Computed values

Cu₂InAlS₄ (space group I4̄2m); r²SCAN; ΔHf -0.80 eV/atom
Y₁₀IrAl₃ (space group P6₃/mmc); r²SCAN; ΔHf -0.40 eV/atom
Sr4PbTeSe4 (space group I4/m); MACE-MPA-0 (machine-learned potential); ΔHf -1.72 eV/atom
CaPoO₃ (space group Pnma); r²SCAN; ΔHf -2.02 eV/atom
Cr₃Fe₂Pt (space group P3m1); MACE-MPA-0 (machine-learned potential); ΔHf 0.21 eV/atom
Ti₃Be₇Si₂ (space group Cm); r²SCAN; ΔHf -0.37 eV/atom
NbPd₂Al (space group P4/mmm); SevenNet-0 (machine-learned potential); ΔHf -0.60 eV/atom
Cu₃AsSe₄ (space group I4̄2m); r²SCAN; ΔHf -0.20 eV/atom; vs experimental value: formation enthalpy = -150 kJ/mol (at 298 K, by electromotive force measurements)
BaHfN₂ (space group P4/nmm); PET-OMat-S (machine-learned potential); ΔHf -1.40 eV/atom
Fe₉Ti₃O₁₆ (space group P1); r2SCAN+U; ΔHf -2.10 eV/atom
NiAuSn₂Bi₄ (space group P2₁/m); r2SCAN+rVV10; ΔHf -0.08 eV/atom
Ba₄SnBr₁₀ (space group I4/m); SCAN (remark: doubtful: it includes the strain energy of another functional's geometry); ΔHf -2.29 eV/atom